KTiO2 in #166, double counting: following, kelvin: 600
functional: PBEsol+DMFT at 600 K
magnetic-ion character at the poorer band edge in DMFT, set to 0 if gapless or if a wide band determines the gap: 0.0 %
electronic heat capacity coefficient by DMFT: 17.6 mJ/(mol K²)

CoTi2S4 in #227, double counting: fixed, kelvin: 600
functional: PBEsol+DMFT at 600 K with a fixed double counting
magnetic-ion character at the poorer band edge in DMFT, set to 0 if gapless or if a wide band determines the gap: 0.0 %
electronic heat capacity coefficient by DMFT: 124.6 mJ/(mol K²)

TiHCl in #166
functional: PBEsol+DMFT at 600 K
magnetic-ion character at the poorer band edge in DMFT, set to 0 if gapless or if a wide band determines the gap: 0.0 %
electronic heat capacity coefficient by DMFT: 4.5 mJ/(mol K²)

Ni2VSe4 in #8, double counting: fixed, kelvin: 600
functional: PBEsol+DMFT at 600 K with a fixed double counting
magnetic-ion character at the poorer band edge in DMFT, set to 0 if gapless or if a wide band determines the gap: 0.0 %
electronic heat capacity coefficient by DMFT: 30.8 mJ/(mol K²)

lithium nickel oxide (LiNiO2) in #12, double counting: following, kelvin: 600
functional: PBEsol+DMFT at 600 K
magnetic-ion character at the poorer band edge in DMFT, set to 0 if gapless or if a wide band determines the gap: 0.0 %
electronic heat capacity coefficient by DMFT: 30.8 mJ/(mol K²)

Ag2V3SeS6 in #189
functional: PBEsol+DMFT at 600 K with a fixed double counting
magnetic-ion character at the poorer band edge in DMFT, set to 0 if gapless or if a wide band determines the gap: 0.0 %
electronic heat capacity coefficient by DMFT: 18 mJ/(mol K²)

NiSeS in P2/m, double counting: fixed, kelvin: 600
functional: PBEsol+DMFT at 600 K with a fixed double counting
magnetic-ion character at the poorer band edge in DMFT, set to 0 if gapless or if a wide band determines the gap: 0.0 %
electronic heat capacity coefficient by DMFT: 11.4 mJ/(mol K²)

YFeI in #164, double counting: following, kelvin: 600
functional: PBEsol+DMFT at 600 K
magnetic-ion character at the poorer band edge in DMFT, set to 0 if gapless or if a wide band determines the gap: 0.0 %
electronic heat capacity coefficient by DMFT: 14.1 mJ/(mol K²)

ThCr2Si2-type KNi2Se2 in I4/mmm, double counting: fixed, kelvin: 600
functional: PBEsol+DMFT at 600 K with a fixed double counting
magnetic-ion character at the poorer band edge in DMFT, set to 0 if gapless or if a wide band determines the gap: 0.0 %
electronic heat capacity coefficient by DMFT: 27.0 mJ/(mol K²)
experiment: KNi2Se2 (I4/mmm): Sommerfeld coefficient 44 mJ/(mol K²) (with a mass enhanced only at low temperatures, from 2 to 10 K, by heat capacity, on a powder)

quadruple perovskite LaCu3Ru4O12, double counting: following, kelvin: 600
functional: PBEsol+DMFT at 600 K
magnetic-ion character at the poorer band edge in DMFT, set to 0 if gapless or if a wide band determines the gap: 0.0 %
electronic heat capacity coefficient by DMFT: 390 mJ/(mol K²)
experiment: LaCu3Ru4O12 (Im-3): Sommerfeld coefficient 137.6 mJ/(mol K²) (at a low temperature, from the specific heat, on a polycrystal)

Ti2SeS2 in #71, double counting: fixed, kelvin: 600
functional: PBEsol+DMFT at 600 K with a fixed double counting
magnetic-ion character at the poorer band edge in DMFT, set to 0 if gapless or if a wide band determines the gap: 0.0 %
electronic heat capacity coefficient by DMFT: 10.0 mJ/(mol K²)

Ti3AlH in Pm-3m, double counting: fixed, kelvin: 600
functional: PBEsol+DMFT at 600 K with a fixed double counting
magnetic-ion character at the poorer band edge in DMFT, set to 0 if gapless or if a wide band determines the gap: 0.0 %
electronic heat capacity coefficient by DMFT: 13.5 mJ/(mol K²)

NaCo2O4 in #12, double counting: following, kelvin: 600
functional: PBEsol+DMFT at 600 K
magnetic-ion character at the poorer band edge in DMFT, set to 0 if gapless or if a wide band determines the gap: 0.0 %
electronic heat capacity coefficient by DMFT: 21.0 mJ/(mol K²)
experiment: NaCo2O4 (P63/mmc): Sommerfeld coefficient 49.98 mJ/(mol K²) (approximate value)

Ni5CuP in #123, double counting: fixed, kelvin: 600
functional: PBEsol+DMFT at 600 K with a fixed double counting
magnetic-ion character at the poorer band edge in DMFT, set to 0 if gapless or if a wide band determines the gap: 0.0 %
electronic heat capacity coefficient by DMFT: 16.1 mJ/(mol K²)

hollandite-type KV4O8, double counting: following, kelvin: 600
functional: PBEsol+DMFT at 600 K
magnetic-ion character at the poorer band edge in DMFT, set to 0 if gapless or if a wide band determines the gap: 0.0 %
electronic heat capacity coefficient by DMFT: 117 mJ/(mol K²)

Ti4As3 in #220
functional: PBEsol+DMFT at 600 K with a fixed double counting
magnetic-ion character at the poorer band edge in DMFT, set to 0 if gapless or if a wide band determines the gap: 0.0 %
electronic heat capacity coefficient by DMFT: 18.9 mJ/(mol K²)